{"formula": "Ta3Rh5", "sg": "Cmmm", "case": "+0.8% biaxial strain in the (001) plane", "xc": "r2SCAN meta-GGA", "average volume per atom [Å³/atom]": 15.3}
{"formula": "Ag₂Cl₆KLa", "sg": "R3, rhombohedral", "xc": "r²SCAN+rVV10 shifted to the HSE06 gap", "long-wavelength limit of the optical refractive index n∞": 1.80, "ε∞": 3.23, "index of refraction n for 589 nm light": 1.83, "birefringence Δn at long wavelengths": 0.004, "birefringence at 589 nm": 0.004, "Abbe number": 32}
{"formula": "As₂NiO₆", "sg": "P-31m, trigonal", "xc": "r²SCAN+U", "AFM–PM transition temperature TN [K]": 19, "magnetic transition temperature (MFA) [K]": 25, "θCW [K]": -25, "magnon bandwidth [meV]": 6.9, "maximum magnon propagation speed [km/s]": 4.4, "lowest magnon velocity [km/s]": 3.2, "observed": "Néel temperature = 30 K"}
{"formula": "CuRh₃", "sg": "P4/mmm, tetragonal", "case": "using the Ag₃Cu cell parameters", "xc": "HSE06 hybrid DFT", "remark": "doubtful", "average vF [10⁵ m/s]": 5.505}
{"formula": "amorphous Zn₀.₅₆In₀.₄₄O₁.₂₂", "xc": "r²SCAN+rVV10", "remark": "a learned potential made the glass; this method failed its lab check; its conductivities tend to be low", "harmonic Allen-Feldman heat conductivity at 300 K [W/m-K]": 0.778, "thermal diffusivity D at T = 300 K [mm²/s]": 0.298}
{"formula": "Cu₄YZr", "sg": "Pmmm, orthorhombic", "xc": "r2SCAN meta-GGA", "ε2 at 0.5 eV excluding the intraband (Drude) term": 91, "ε2 at 0.75 eV excluding the intraband (Drude) term": 69, "ε2 at 1 eV excluding the intraband (Drude) term": 50, "ε2 at 1.25 eV excluding the intraband (Drude) term": 36, "ε2 at 1.5 eV excluding the intraband (Drude) term": 27, "ε2 at 2 eV excluding the intraband (Drude) term": 11}
{"formula": "K₂Nb₅O₉", "sg": "P4/mmm, tetragonal", "case": "double counting: following, bands: r2scan, kelvin: 600", "xc": "r²SCAN+DMFT at 600 K", "relative DMFT spectral weight of the magnetic ions at the poorer gap edge (taken as 0 for no gap or a gap set by a wide band) [%]": 0.00}
{"formula": "Cu₃Ga₂Pt₄", "sg": "C2/m, monoclinic", "xc": "r2SCAN meta-GGA", "ε2 at 0.5 eV excluding the intraband (Drude) term": 55, "ε2 at 0.75 eV excluding the intraband (Drude) term": 42, "ε2 at 1 eV excluding the intraband (Drude) term": 25, "ε2 at 1.25 eV excluding the intraband (Drude) term": 20, "ε2 at 1.5 eV excluding the intraband (Drude) term": 22, "ε2 at 2 eV excluding the intraband (Drude) term": 17}
{"formula": "RuTa", "sg": "Cmmm, orthorhombic", "xc": "r2SCAN meta-GGA", "reflectance at 450 nm [%]": 54, "reflectance at 550 nm [%]": 53, "reflectance at 633 nm [%]": 54, "reflectance at 650 nm [%]": 54}
{"formula": "La₃Ru₄Sn₁₃", "sg": "Pm-3n, cubic", "xc": "r2SCAN meta-GGA", "stiffness coefficient c11 [GPa]": 162, "stiffness coefficient c12 [GPa]": 56.8, "stiffness coefficient c44 [GPa]": 34.3}
{"formula": "AlSbO3S", "sg": "P-1", "xc": "r²SCAN+rVV10", "average volume per atom [Å³/atom]": 16.3}
{"formula": "nickel hexacyanoplatinate (NiPt(CN)₆)", "sg": "Fm-3m, cubic", "xc": "r2SCAN meta-GGA", "remark": "without LO-TO splitting", "highest phonon wavenumber at q = 0 (without LO–TO splitting) [cm⁻¹]": 2328}
{"formula": "Nb6Mo5Al", "sg": "Immm", "case": "(001) surface, 13.6 Å film", "xc": "HSE06 hybrid DFT", "DOS within ~0.2 eV of EF [states/eV per atom]": 0.594}
{"formula": "α-aluminum oxide", "case": "(V_{O}–Si_{Al}) defect complex", "xc": "HSE06 hybrid DFT", "remark": "Si_Al–v_O can rearrange into a lower defect", "E(+3/+2) - E_VBM [eV]": 3.07, "E_CBM - E(+3/+2) [eV]": 5.03, "E(+2/+1) - E_VBM [eV]": 3.38, "E_CBM - E(+2/+1) [eV]": 4.72, "E(+1/-1) - E_VBM [eV]": 6.29, "E_CBM - E(+1/-1) [eV]": 1.82}
{"formula": "Sr2Co(BO3)2", "sg": "C2/m", "case": "at 600 K", "xc": "r²SCAN+U", "third- to second-order force ratio F3/F2 in percent at classical thermal displacements": 19, "wave-like tunneling share of κL in percent": 23}
{"formula": "Fr₂MgS₂", "sg": "Ibam, orthorhombic", "case": "Te_{S} center, 1/12 substitution", "xc": "HSE06 hybrid DFT", "cell length a [angstrom]": 7.672, "unit cell dimension b [angstrom]": 14.29, "unit-cell parameter c [angstrom]": 6.646, "average distance from the dopant site to its 2 nearest neighbors [angstrom]": 2.834, "relative change in volume per atom [%]": 2.825}
{"formula": "tetragonal scheelite BVO", "case": "uniaxial [001] strain of -1%", "xc": "r²SCAN+D3(BJ)", "static dielectric constant κ": 57.6, "observed": "unstrained BiVO4 (C2/c): static permittivity = 68 (polycrystal, microwave measurement at 5 GHz)"}
{"formula": "Ag₂Ba₂Ga₃", "sg": "C2/m, monoclinic", "xc": "r2SCAN meta-GGA", "stiffness coefficient c44 [GPa]": 12.6, "stiffness coefficient c55 [GPa]": 15.7, "stiffness coefficient c66 [GPa]": 26.4, "stiffness coefficient c15 [GPa]": 1.4, "stiffness coefficient c25 [GPa]": -8.3, "stiffness coefficient c35 [GPa]": -10.2}
{"formula": "stannite-type CuInSe₄Zn₂", "case": "V_{In}[0] center, In-rich conditions", "xc": "r2SCAN meta-GGA", "defect formation energy without geometry optimisation [eV]": 3.82}
{"formula": "WSe₂ (0001) [P6₃/mmc] deposited on GeTe (11-20) [R3m]", "xc": "r²SCAN+rVV10 with HSE06 band edges", "CBM of the film relative to the substrate [eV]": 0.33}
{"formula": "amorphous C65Si35 at 2.462 g/cm³", "xc": "r²SCAN+rVV10", "remark": "a learned potential made the glass; this method failed its lab check; its conductivities tend to be low", "vibrational thermal conductivity at 100 K in the Allen–Feldman model [W/m-K]": 0.429, "vibrational thermal conductivity at 150 K in the Allen–Feldman model [W/m-K]": 0.669, "vibrational thermal conductivity at 200 K in the Allen–Feldman model [W/m-K]": 0.839, "vibrational thermal conductivity at 250 K in the Allen–Feldman model [W/m-K]": 0.955, "vibrational thermal conductivity at 400 K in the Allen–Feldman model [W/m-K]": 1.13, "vibrational thermal conductivity at 500 K in the Allen–Feldman model [W/m-K]": 1.19}
{"formula": "Ga₃RhSr₄", "sg": "Pmm2, orthorhombic", "xc": "r2SCAN meta-GGA", "worst-axis resistivity scaling figure of merit ρ0 × λ [×10⁻¹⁶ Ω m²]": 46.5}
{"formula": "ordered In₀.₂₅Al₀.₇₅P₀.₅As₀.₅", "sg": "P-4m2, tetragonal", "xc": "PET-OMAD-S (machine-learned potential)", "Tr(κL)/3 at 300 K [W/m-K]": 14.71, "basal-plane (⊥ c) lattice thermal conductivity at T = 300 K [W/m-K]": 17.82, "c-axis component of the lattice thermal conductivity tensor at 300 K [W/m-K]": 8.493, "isotropic average of the lattice thermal conductivity tensor at 300 K in the absence of isotopic disorder [W/m-K]": 14.73}
{"formula": "AlZr₃", "sg": "Pm-3m, cubic", "xc": "r2SCAN meta-GGA", "B0 [GPa]": 102}